First-principles data

ZrSeHI, 2D form, two layers, parallel, Se over Zr / r²SCAN+D3(BJ) / computed E_g (direct) 0.609 eV
ordered AlP0.5Sb0.5 (space group #26) / CAM-B3LYP / computed E_g (direct) 4.146 eV
CsNCO (space group #160) / HSE / computed E_g (direct) 5.774 eV
PbCO3 (space group #59) / revPBE0 / computed E_g (direct) 6.017 eV [measured: PbCO3 (Pnma): band gap = 4.4 eV]
MgSnO3 (space group P21/m), -1.6% uniaxial strain along [010] / HSE / computed E_g (direct) 4.276 eV / E(ε) − E(0) 2.430 meV atom⁻¹ / applied uniaxial stress (σ > 0 for tension) -3.764 GPa
MgHgTe2 (space group P3m1), at 4 GPa / HSE / computed E_g (direct) 1.262 eV
Ba2ZrSnO6 (space group #225), at 6 GPa / DD-RSH-CAM / computed E_g (direct) 7.549 eV [measured: BaZr0.5Sn0.5O3 (alloy, Pm-3m) at ambient pressure: band gap = 4.2 eV (UV-vis diffuse reflectance at room temperature)]
MgZn4Se3Te2 (space group Cm), +2% biaxial strain in the (001) plane / PBEsol+D3(BJ) / computed E_g (direct) 1.097 eV
RbBa2SbO (space group #123), on the lattice of KBa2SbO / PBEsol+D3 / computed E_g (direct) 0.171 eV
Rb2KTeH (space group #123), +1% uniaxial strain along [100] / DD-PBE0 / computed E_g (direct) 4.290 eV
YNbO4 (space group #141) / MGGAC / computed E_g (direct) 4.812 eV [measured: YNbO4 (C2/c): optical gap = 4.3 eV (luminescence excitation spectrum)]
InGaO3 (space group Cmc21), -1% biaxial strain in the (010) plane / r²SCAN+D3(BJ) / computed E_g (direct) 2.331 eV [measured: unstrained InGaO3 (β-Ga2O3 type, C2/m): band gap = 3.3 eV (approximate)]
BaMgYTaO6 (space group #216), on the lattice of BaMgLaTaO6 / HSE / computed E_g (direct) 4.476 eV
21H-SiC, +2% biaxial strain in the (0001) plane / GFN1-xTB (tight binding) / computed E_g (direct) 2.763 eV [measured: unstrained SiC (cubic, F-43m): smallest direct gap = 6.0 eV (300 K)]
SiH3Cl (space group #36), at 1 GPa / rev-vdW-DF2 / computed E_g (direct) 5.247 eV
Cd5HgS3Te3 (space group #8), +1.6% biaxial strain in the (001) plane, other dimensions held / HSE / computed E_g (direct) 1.075 eV / average of the two in-plane principal stresses (tension taken as positive) 1.596 GPa